r²SCAN+SOC run on CaMnIrP2 (I-4m2) finished: MAE density = 8.36 MJ/m³, magnetocrystalline energy = 4.2 meV per magnetic atom
PBEsol run on MgSe2 (R-3m), ε_biax = +1.2% in the (0001) plane finished: frequency of the lowest Γ-point optical mode (negative values denote imaginary frequencies) = 82.02 cm^-1
r2SCAN run on Ba2ZnF6 (I4/mmm) finished: minimum zinc–fluorine bond distance d_min = 1.94 angstrom, minimum barium–fluorine bond distance d_min = 2.60 angstrom
r2SCAN run on Hf2Cr4Al3C3 (C2/c) (remark: metallic, and in good metals electrons carry most of the heat) finished: Pugh's ductility index (B/G) = 1.13, v_l = 6.61 km s⁻¹, transverse elastic wave velocity v_t = 4.21 km s⁻¹, mean sound speed = 4.63 km s⁻¹, Θ_D = 593 K, glass limit of κ_lat = 1.6 W/mK
LDA run on Sr(NO3)2 (Pa-3) finished: c33 = 59.5 GPa, c44 = 24.2 GPa, c66 = 24.2 GPa [experiment: C44 15.9 GPa (293 K, ultrasonic)]
r2SCAN run on Ge13.4B12Si9.9O64.7 glass (remark: a learned potential made the glass) finished: static dielectric constant = 4.191
PBEsol run on Pt3Al5 (Cmmm) finished: formation energy per atom = -0.75 eV/atom
PBEsol run on W2Mo4C5Si (P3m1) finished: c33 = 712.7 GPa, c44 = 256.9 GPa, Poisson's ratio ν_H in the Hill approximation = 0.242, isotropic aggregate V_P = 7.672 km s⁻¹, polycrystalline shear wave velocity = 4.473 km s⁻¹, θ_D^el = 666.3 K
r²SCAN+rVV10 run on Pbca hafnium oxide (010) on top of P-3m1 lanthanum oxide (01-11) finished: ideal work of separation (W_sep) = 2.01 J/m^2, smallest cross-interface atomic separation = 1.99 angstrom, interfacial dipole = 1.96 eV
r2SCAN run on double perovskite Ba2ScSbO6 finished: 1D u_rms(Ba) at 298 K = 0.073 angstrom, 1D u_rms(Sc) at 298 K = 0.060 angstrom, 1D u_rms(Sb) at 298 K = 0.048 angstrom, 1D u_rms(O) at 298 K = 0.081 angstrom
r²SCAN-L run on TaNb2WTe8 (Imm2) (remark: doubtful: it includes the strain energy of another functional's geometry) finished: formation energy per atom = -0.36 eV/atom
r2SCAN run on SrO2 (I4/mmm) finished: density = 4.76 g/cc, cohesive energy per atom = 4.58 eV/atom [experiment: density 4.78 g/cm³]
r2SCAN run on Ti2MnPtSb2 (R3m) finished: relative change in magnetic moment per unit volumetric strain, (dM/M)/(dV/V) = 3.14, modulus of hydrostatic compression = 109 GPa
r2SCAN run on Co2Ni3Pt4 (C2/m) finished: V_zz at the Co nucleus = 2.45 ×10²¹ V/m², Co quadrupolar asymmetry parameter η_Q = 0.89, magnitude of C_Q(Co) = 24.9 MHz, highest-frequency Co NQR line = 4.88 MHz
r²SCAN+U run on CuFeSc2O6 (Amm2) finished: maximum local moment m_max = 3.82 μB, magnetization = 0.00 T, FM stabilisation energy against the most favourable competing order = -210 meV per magnetic atom
r2SCAN run on RbNi2S3 (R-3m) finished: m* of holes parallel to the (001) plane = 7.7 m_0, hole effective mass along the c axis = 21 m_0